HSE06 gives tetragonal Cd2GeO4 (P4322) a calculated bandgap energy of 2.3 eV. In the lab, Cd2GeO4 (Pnma) shows an optical gap of 3.15 eV (taken as an indirect transition, at an unstated temperature, from photoelectrolysis spectra).

r²SCANh predicts that pyrite-type GeN2 (Pa-3) (-1% uniaxial strain along [111]) has a calculated smallest valence-to-conduction band gap at the same k-point of 4.449 eV and a median ħω of optical transitions of 9.954 eV.

r²SCAN with HSE06 band edges gives the point defect O_i in rhombohedral Mg3O6Te (R3) an ε(-1/-2) − E_v of 4.46 eV and an E_c − ε(-1/-2) of 0.58 eV.

r2SCAN predicts that Ba2BN2F (Pnma) has a root mean square displacement (RMSD) of Ba along the crystallographic a axis at 298 K of 0.103 Å, a √⟨u_b²⟩ of Ba at 298 K of 0.103 Å, an rms vibrational amplitude of barium in the c direction at 298 K of 0.113 Å, a root mean square displacement (RMSD) of B along the crystallographic a axis at 298 K of 0.103 Å, a √⟨u_b²⟩ of B at 298 K of 0.100 Å and an rms vibrational amplitude of boron in the c direction at 298 K of 0.103 Å.

r²SCAN+rVV10 predicts that YSi2(10-10) [P6/mmm] on a SiC(110) [F-43m] substrate has a closest atomic contact across the interface of 1.84 Å and an interface dipole Δ of -0.468 eV.

r2SCAN predicts that AgZn2GaS4 (I-42m) (at 600 K) has a wavenumber below which modes carry 50% of the heat in a polycrystal with 100 nm grains of 46 1/cm and a wavenumber below which modes carry 90% of the heat in a polycrystal with 100 nm grains of 130 1/cm.

r²SCAN+U predicts that monoclinic CoMnO5Y (P21/c) has a calculated bandgap energy of 2.0 eV.

LDA+SOC predicts that cubic CdO (Fm-3m) has a density of states within about 0.4 eV of the Fermi energy of 0.304 states/eV per atom.

r2SCAN predicts that Pd2SnSi (P21/m) has a Fermi-level density of states of 0.30 per eV per atom.

r2SCAN gives chalcopyrite AlCuSe2 (I-42d) (at 300 K) a lattice thermal conductivity along the a axis of 5.6 W m-1 K-1, a LTC along the b-axis of 5.6 W m-1 K-1 and a lattice thermal conductivity along [001] of 6.1 W m-1 K-1.

r²SCAN+U gives triclinic O12Ti6V (P-1) an E_hull of 36 meV atom⁻¹ and a density of 4.54 g/cm^3.

r²SCAN + SOC predicts that valence-band holes in orthorhombic AgAlSeTe (I212121) has a (S²σ/τ)_max at room temperature of 15 ×10¹⁰ W/(m K² s), a (S²σ/τ)_max at T = 600 K of 30 ×10¹⁰ W/(m K² s) and a (S²σ/τ)_max at T = 900 K of 39 ×10¹⁰ W/(m K² s).

r²SCAN+rVV10 predicts that orthorhombic CsHoS4Si (P212121) has a density of states effective mass for electrons of 2.9 mₑ, a conduction-band effective DOS at room temperature of 1.2e+20 cm⁻³, a splitting between the lowest and second-lowest conduction bands of 0.00 eV, an effective mass of holes of 2.2 mₑ, a m_dh* of 4.9 mₑ and an effective valence band density of states (300 K) of 2.7e+20 cm⁻³.

HSE12 predicts that tetragonal CGe3Si4 (P-4m2) has a frequency of the lowest Γ-point optical mode (negative values denote imaginary frequencies) of 91.79 1/cm.

r2SCAN predicts that hexagonal Ga2In3Lu3Ni (P-62m) has an E_f of -0.6 eV/atom.

r²SCAN+U and HSE06 gives tetragonal CaMnO8Se2 (I-4m2) a frequency of the strongest IR mode of 833 1/cm, an intensity of the strongest IR band of 1926 km/mol, a total integrated IR intensity of 5777 km/mol and a highest polar longitudinal optical phonon frequency of 964 1/cm.

HSE06 predicts that rhombohedral CrN2W (R-3m) has a calculated bandgap energy of 0.0 eV.

r²SCAN+U predicts that monoclinic Ni2O4Zr (P21/c) has a max. atomic moment of 1.66 μ_B, a J_s of 0.00 T and an energy gain of the FM state over the most stable alternative spin configuration of -81 meV per magnetic atom.

r²SCAN+U+rVV10 gives MgNiGeO4 (Imma) a shear elastic modulus of 101 GPa and a modulus of elasticity of 258 GPa.

r2SCAN predicts that orthorhombic FeGa5Sc3 (Amm2) has a mean Bader charge on scandium atoms of 1.48 e, a mean Bader charge on iron atoms of -0.32 e and a mean Bader charge on gallium atoms of -0.83 e.

r²SCANh, of the electrons alone, at long wavelengths gives monoclinic Cu3Li2Na3O12Ti4 (C2/m) a refractive index n of 2.230 and an optical anisotropy Δn of 0.331.

r²SCAN+U predicts that hexagonal F3Fe (P6/mmm) has an E_hull of 19 meV atom⁻¹ and a density of 3.01 g/cm^3. When F3Fe (hexagonal) is measured, the density is 3.52 g/cm³.

r²SCAN+U+rVV10 gives CsCuCl3 (P6122) a mean Bader charge on cesium atoms of 0.88 e, a mean Bader charge on copper atoms of 1.01 e and a mean Bader charge on chlorine atoms of -0.63 e.

r²SCAN+rVV10 shifted to the HSE06 gap predicts that rhombohedral Br6GeHgNa2 (R3) has a refractive index in the long-wavelength limit of 1.98, an ε_inf of 3.92, a real refractive index (589 nm) of 2.07, an optical anisotropy Δn in the long-wavelength limit of 0.164, a birefringence Δn at 589 nm of 0.192 and an Abbe coefficient of 13.

r2SCAN gives BaPdSi3 (I4mm) an avg. on-site spring constant k of Ba of 106 N/m, an avg. on-site spring constant k of Pd of 125 N/m and an avg. on-site spring constant k of Si of 93 N/m.

HSE06 + SOC gives conduction electrons in orthorhombic AsCaSbSrZn (Cmc21) a maximum PF/τ at 900 K with a Seebeck coefficient of at least 100 μV/K in magnitude of 20 ×10¹⁰ W/(m K² s).

r²SCAN+rVV10 and r²SCAN predicts that orthorhombic In5P3S3 (Pmm2) has a C11 of 94.3 GPa, a C12 of 14.5 GPa, a C13 of 31.5 GPa, a C22 of 85.2 GPa, a C23 of 30.5 GPa and a C33 of 55.7 GPa.

r²SCAN+rVV10 predicts that C19H14IN (P-1) has a mean Bader charge on carbon atoms of 0.03 e, a mean Bader charge on hydrogen atoms of 0.05 e, a mean Bader charge on nitrogen atoms of -1.37 e and a mean Bader charge on iodine atoms of 0.10 e.

r2SCAN predicts that tetragonal Ga2IrPtSr (P4/nmm) has an avg. Bader vol. (Sr) of 17.5 Å³, an avg. Bader vol. (Ir) of 23.1 Å³, an avg. Bader vol. (Pt) of 27.5 Å³ and an avg. Bader vol. (Ga) of 14.4 Å³.

r²SCAN+rVV10 gives monoclinic C3CsN3Se3 (C2/c) an E_hull of 400 meV atom⁻¹, an atomization energy per atom of 4.52 eV/atom and a density of 3.29 g/cm^3.

r2SCAN predicts that CoVAl (I4mm) has a density of states within about 0.2 eV of the Fermi energy of 0.923 states/eV per atom and an average Fermi velocity of 2.117 10⁵ m/s.

r²SCAN+rVV10 gives tetragonal K5O2PtTe (P4/mmm) a V/N of 29 Å³ per atom.